compound & space group & system & method & remark & result & lab value \\
\hline
monoclinic GeS4Si & P21 & - & rVV10 & doubtful & hole effective mass (harmonic mean over directions) 1.529 m_e & - \\
orthorhombic CuGa3 & Immm & - & r²SCAN & - & reflectivity (450 nm) 82 %; reflectivity (550 nm) 79 %; reflectivity (633 nm) 73 %; reflectivity (650 nm) 72 % & - \\
Ba2RhPd4Sb3 & P-4m2 & - & r²SCAN & - & average volume per atom 23 Å3/atom & - \\
orthorhombic In4S3 & Pnnm & - & r2SCAN + spin-orbit coupling & The undoped crystal's own electrons and holes change the coefficient by 10 μV/K or more up to 10¹⁸ per cm³ at 900 K, and the second set's often at heavier doping and lower temperature too. Those values hang on the gap, and on giving electrons and holes the same relaxation time. r2SCAN usually makes a gap too narrow. HSE06 gives these bands a gap of 1.03 eV & Seebeck coefficient S_a of the undoped material at 600 K -304 uV/K; Seebeck coefficient S_a of the undoped material at 900 K -287 uV/K; Seebeck coefficient S_b of the undoped material at 900 K -76 uV/K; Seebeck coefficient along c at zero doping and T = 600 K -561 uV/K; Seebeck coefficient along c at zero doping and T = 900 K -428 uV/K & - \\
monoclinic PdPtSc2Zn & Cm & - & MACE-MPA-0 (machine-learned potential) & - & max. Γ phonon freq. (computed cell) 238.5 1/cm; mixing energy relative to Sc2Pd2Zn and Sc2Pt2Zn in the Immm structure -8.184 meV atom⁻¹ & - \\
β-cristobalite-type germanium oxide & I-42d & - & B3PW91 & - & average volume per atom 17 Å3/atom & GeO2 (P42/mnm): volume 9.20 Å³/atom (diffraction) \\
sulvanite-type copper tantalum sulfide & - & Cl atom occupying a S lattice site & r2SCAN with HSE06 band edges & - & unpaired electron count at charge +1 0.00; unpaired electron count at charge 0 1; unpaired electron count at charge -1 0.00 & - \\
trigonal C6MoSi2Ta3 & P3m1 & - & r²SCAN & - & density of states within about 0.4 eV of the Fermi energy 0.366 states/eV per atom & - \\
cubic AlNb6Pt & Pm-3 & - & r²SCAN & metallic, and in good metals electrons carry most of the heat & Pugh ratio (K/G) 2.25; longitudinal sound velocity 5.73 km/s; v_t 3.02 km/s; Debye-averaged speed of sound 3.38 km/s; Debye temp. 389 K; amorphous limit of the lattice thermal conductivity 0.98 W m⁻¹ K⁻¹ & - \\
PbSe2Zn & - & two-dimensional (2D) nanosheet & GGA-PBEsol & doubtful & ionization potential (IP) 3.3 eV & - \\
monoclinic Ag3S2TaTe2 & C2 & keeping the Ag3BiS2Te2 lattice & r²SCAN & - & calculated minimum vertical band gap 1.064 eV & - \\
monoclinic Cu2Se3Te & Cc & - & r2SCAN + spin-orbit coupling & The undoped crystal's own electrons and holes change the coefficient by 10 μV/K or more up to 10¹⁹ per cm³ at 600 K and up to 10²⁰ at 900 K, and the second set's often at heavier doping and lower temperature too. Those values hang on the gap, and on giving electrons and holes the same relaxation time. r2SCAN usually makes a gap too narrow. HSE06 gives these bands a gap of 0.97 eV & thermopower S (undoped, best-conducting direction, 300 K) -85 uV/K; thermopower S (undoped, best-conducting direction, 600 K) -39 uV/K; thermopower S (undoped, best-conducting direction, 900 K) -4 uV/K; S (undoped, second-best conducting axis, 300 K) -304 uV/K; S (undoped, second-best conducting axis, 600 K) -76 uV/K; S (undoped, second-best conducting axis, 900 K) 17 uV/K & - \\
Pd5In & Cmmm & - & r²SCAN & - & reflectivity (450 nm) 57 %; reflectivity (550 nm) 62 %; reflectivity (633 nm) 66 %; reflectivity (650 nm) 66 % & - \\
tetragonal Ag2AlGaO4 & I-4 & - & PET-OMat-S+D3(BJ) (machine-learned potential) & - & wavenumber of the lowest-lying optical phonon at the Brillouin zone centre (negative if imaginary) 59.65 1/cm & - \\
SnO2(110) grown on Mg2Si(110) & - & - & r2SCAN+rVV10 & - & separation work 1.75 J m⁻²; shortest interatomic distance across the interface 1.79 Å; potential step due to the interface dipole 1.48 eV & - \\
monoclinic BrGaPo & P21/c & Br self-interstitial & r2SCAN+rVV10 with HSE06 band edges & - & trap level E_t − E_v (+/0) 0.97 eV; donor ionization energy (+/0) 1.23 eV; acceptor ionization energy (0/-) 0.99 eV; trap depth E_c − E_t (0/-) 1.20 eV & - \\